Simulation summary

tetragonal MoSc [P4/nmm, No. 129]; a learned potential, harmonic, at constant volume, on a structure that the potential relaxed and DFT didn't; harmonic heat capacity at 298 K by a learned potential: 46.2 J/(mol K)
hexagonal Ni5Ta [P-62m, No. 189]; PBEsol+DMFT; γel: 14.508 mJ/(mol K²)
tetragonal CoCaSb2 [P4/nmm, No. 129], pressurized to 6 GPa; PBEsol+DMFT; γel: 12.536 mJ/(mol K²)
tetragonal ordered SrCu2As1.5P0.5 [P-4m2, No. 115]; DFT-r2SCAN; energy above hull (E_hull): 18 meV per atom; E_coh: 3.72 eV/atom; density of states at the Fermi energy: 0.35 per eV per atom; bare Sommerfeld coefficient: 4.05 mJ/(mol K²); density: 6.26 g/cm^3
monoclinic Th3Ce3O11 [Pm, No. 6]; r2SCAN+U; density of states at the Fermi energy: 0.59 per eV per atom; bare Sommerfeld coefficient: 23.8 mJ/(mol K²); density: 8.25 g/cm^3; density of states at the Fermi level with spin-orbit coupling: 0.59 per eV per atom
monoclinic Ni7Ti3As4 [C2/m, No. 12]; DFT-r2SCAN; energy above hull (E_hull): 12 meV per atom; E_coh: 4.74 eV/atom; density of states at the Fermi energy: 0.57 per eV per atom; bare Sommerfeld coefficient: 18.9 mJ/(mol K²); density: 7.84 g/cm^3
tetragonal Al2Ir2Ca [P4/mbm, No. 127]; DFT-r2SCAN; energy above hull (E_hull): 45 meV per atom; E_coh: 5.52 eV/atom; density of states at the Fermi energy: 0.27 per eV per atom; bare Sommerfeld coefficient: 3.25 mJ/(mol K²); density: 9.91 g/cm^3; formation energy with SOC: -0.797 eV/atom
monoclinic BiIrSc4 [P21/m, No. 11]; DFT-r2SCAN; energy above hull (E_hull): 83 meV per atom; E_coh: 4.94 eV/atom; density of states at the Fermi energy: 0.76 per eV per atom; bare Sommerfeld coefficient: 10.74 mJ/(mol K²); density: 7.24 g/cm^3; formation energy with SOC: -0.670 eV/atom
CdIn4I6 [P4/mnc]; r2SCAN+rVV10; phonon contribution to the entropy (T = 50 K): 187 J/(mol K); phonon contribution to the entropy (T = 100 K): 351 J/(mol K); phonon contribution to the entropy (T = 200 K): 534 J/(mol K); phonon contribution to the entropy (T = 298 K): 642 J/(mol K); phonon contribution to the entropy (T = 600 K): 833 J/(mol K); phonon contribution to the entropy (T = 1000 K): 974 J/(mol K)
orthorhombic Fe3U2Si5 [Ibam, No. 72]; DFT-r2SCAN; energy above hull (E_hull): 8 meV per atom; E_coh: 5.25 eV/atom; density of states at the Fermi energy: 0.58 per eV per atom; bare Sommerfeld coefficient: 13.7 mJ/(mol K²); density: 8.67 g/cm^3; formation energy with SOC: -0.438 eV/atom
triclinic Bi5SrO9 [P1, No. 1]; r2SCAN+rVV10; energy above hull (E_hull): 91 meV per atom; E_coh: 4.18 eV/atom; density of states at the Fermi energy: 0.05 per eV per atom; bare Sommerfeld coefficient: 1.6 mJ/(mol K²); density: 8.27 g/cm^3; formation energy with SOC: -1.354 eV/atom
orthorhombic ordered Ta0.5Nb0.5W3 [Pmmm, No. 47]; PBEsol+DMFT (remark: doubtful: the k-mesh, or the interpolation on it, may be too coarse); γel: 3.188 mJ/(mol K²)
UMnAl2 [Cmcm]; DFT-r2SCAN; energy above hull (E_hull): 0.0 meV per atom; E_coh: 4.25 eV/atom; density of states at the Fermi energy: 0.87 per eV per atom; bare Sommerfeld coefficient: 8.20 mJ/(mol K²); density: 8.37 g/cm^3; formation energy with SOC: -0.287 eV/atom
monoclinic ZrCoCa2O6 [P21/c, No. 14]; r2SCAN+U; molar heat capacity at constant volume at 50 K: 20 J/(mol K); molar heat capacity at constant volume at 100 K: 73 J/(mol K); molar heat capacity at constant volume at 200 K: 155 J/(mol K); molar heat capacity at constant volume at 298 K: 195 J/(mol K); molar heat capacity at constant volume at 600 K: 233 J/(mol K); molar heat capacity at constant volume at 1000 K: 243 J/(mol K)
orthorhombic HfSb [Cmcm, No. 63]; DFT-r2SCAN; energy above hull (E_hull): 0.0 meV per atom; E_coh: 5.08 eV/atom; density of states at the Fermi energy: 0.57 per eV per atom; bare Sommerfeld coefficient: 2.70 mJ/(mol K²); density: 10.87 g/cm^3; formation energy with SOC: -0.627 eV/atom
monoclinic ReCrO4 [C2/m, No. 12]; r2SCAN+U; phonon contribution to the entropy (T = 50 K): 3.0 J/(mol K); phonon contribution to the entropy (T = 100 K): 16.2 J/(mol K); phonon contribution to the entropy (T = 200 K): 53.4 J/(mol K); phonon contribution to the entropy (T = 298 K): 90.0 J/(mol K); phonon contribution to the entropy (T = 600 K): 176.4 J/(mol K); phonon contribution to the entropy (T = 1000 K): 248.4 J/(mol K)
tetragonal Cu4YSi3 [P4/mmm, No. 123]; DFT-r2SCAN; energy above hull (E_hull): 38 meV per atom; E_coh: 4.59 eV/atom; density of states at the Fermi energy: 0.29 per eV per atom; bare Sommerfeld coefficient: 5.52 mJ/(mol K²); density: 5.96 g/cm^3
tetragonal VHf10Sb5 [I422, No. 97]; DFT-r2SCAN; energy above hull (E_hull): 0.0 meV per atom; E_coh: 5.57 eV/atom; density of states at the Fermi energy: 0.66 per eV per atom; bare Sommerfeld coefficient: 25.1 mJ/(mol K²); density: 12.01 g/cm^3; formation energy with SOC: -0.506 eV/atom
cubic CuIr [Pm-3m, No. 221]; PBEsol+DMFT; γel: 12.082 mJ/(mol K²)
cubic Zn2AcSr [Fm-3m, No. 225]; DFT-r2SCAN; energy above hull (E_hull): 11 meV per atom; E_coh: 2.30 eV/atom; density of states at the Fermi energy: 0.56 per eV per atom; bare Sommerfeld coefficient: 5.28 mJ/(mol K²); density: 6.28 g/cm^3; formation energy with SOC: -0.236 eV/atom
SrCuTeO6 [P-31c], +1.6% biaxial strain in the (0001) plane; PBEsol+DMFT; γel: 12.861 mJ/(mol K²)
cubic AlAgYLa [F-43m, No. 216]; DFT-r2SCAN; energy above hull (E_hull): 64 meV per atom; E_coh: 3.96 eV/atom; density of states at the Fermi energy: 0.82 per eV per atom; bare Sommerfeld coefficient: 7.72 mJ/(mol K²); density: 5.72 g/cm^3
rutile-type RuO2; PBEsol+DMFT; γel: 13.647 mJ/(mol K²); vs lab value: Sommerfeld coefficient = 5.13 mJ/(mol K²) (from 1.1 to 10 K, from the heat capacity, on a single crystal)
trigonal VPtHfS6 [P312, No. 149], constrained to the HfZrVS6 lattice; PBEsol+DMFT; γel: 59.409 mJ/(mol K²)
trigonal NiPt4Co5 [P3m1, No. 156]; PBEsol+DMFT; γel: 226.5 mJ/(mol K²)
CoIr3Ga4 [I4/mmm]; DFT-r2SCAN; energy above hull (E_hull): 35 meV per atom; E_coh: 5.07 eV/atom; density of states at the Fermi energy: 0.25 per eV per atom; bare Sommerfeld coefficient: 4.80 mJ/(mol K²); density: 14.09 g/cm^3; formation energy with SOC: -0.367 eV/atom
trigonal Cu2ScYSi2 [P-3m1, No. 164]; DFT-r2SCAN; energy above hull (E_hull): 14 meV per atom; E_coh: 4.91 eV/atom; density of states at the Fermi energy: 0.34 per eV per atom; bare Sommerfeld coefficient: 4.86 mJ/(mol K²); density: 5.12 g/cm^3
tetragonal Sn3Pt4NiCa2 [P-4m2, No. 115]; DFT-r2SCAN; energy above hull (E_hull): 97 meV per atom; E_coh: 4.82 eV/atom; density of states at the Fermi energy: 0.45 per eV per atom; bare Sommerfeld coefficient: 10.5 mJ/(mol K²); density: 10.38 g/cm^3; formation energy with SOC: -0.664 eV/atom
tetragonal BiZn2Pd5Ca2 [P4/mbm, No. 127]; DFT-r2SCAN; energy above hull (E_hull): 48 meV per atom; E_coh: 3.64 eV/atom; density of states at the Fermi energy: 0.21 per eV per atom; bare Sommerfeld coefficient: 5.0 mJ/(mol K²); density: 8.57 g/cm^3; formation energy with SOC: -0.632 eV/atom
rhombohedral TmRb2Te3O12 [R-3m, No. 166]; DFT-r2SCAN; energy above hull (E_hull): 22 meV per atom; density of states at the Fermi energy: 0.32 per eV per atom; bare Sommerfeld coefficient: 13.5 mJ/(mol K²); density: 5.36 g/cm^3; net magnetic moment excluding 4f moments: 1 μB per formula unit; formation energy with SOC: -1.616 eV/atom
θ-Al2O3 [C2/m, No. 12]; DFT-r2SCAN; phonon contribution to the entropy (T = 50 K): 1.0 J/(mol K); phonon contribution to the entropy (T = 100 K): 6.5 J/(mol K); phonon contribution to the entropy (T = 200 K): 29.5 J/(mol K); phonon contribution to the entropy (T = 298 K): 56.0 J/(mol K); phonon contribution to the entropy (T = 600 K): 123.0 J/(mol K); phonon contribution to the entropy (T = 1000 K): 181.5 J/(mol K); vs lab value: Al2O3 (α (corundum), R-3c): standard entropy = 50.99 J/(mol K) (298 K)
rhombohedral In3Te4 [R-3m, No. 166]; r2SCAN+rVV10; energy above hull (E_hull): 23 meV per atom; E_coh: 2.97 eV/atom; density of states at the Fermi energy: 0.18 per eV per atom; bare Sommerfeld coefficient: 2.94 mJ/(mol K²); density: 6.55 g/cm^3; formation energy with SOC: -0.400 eV/atom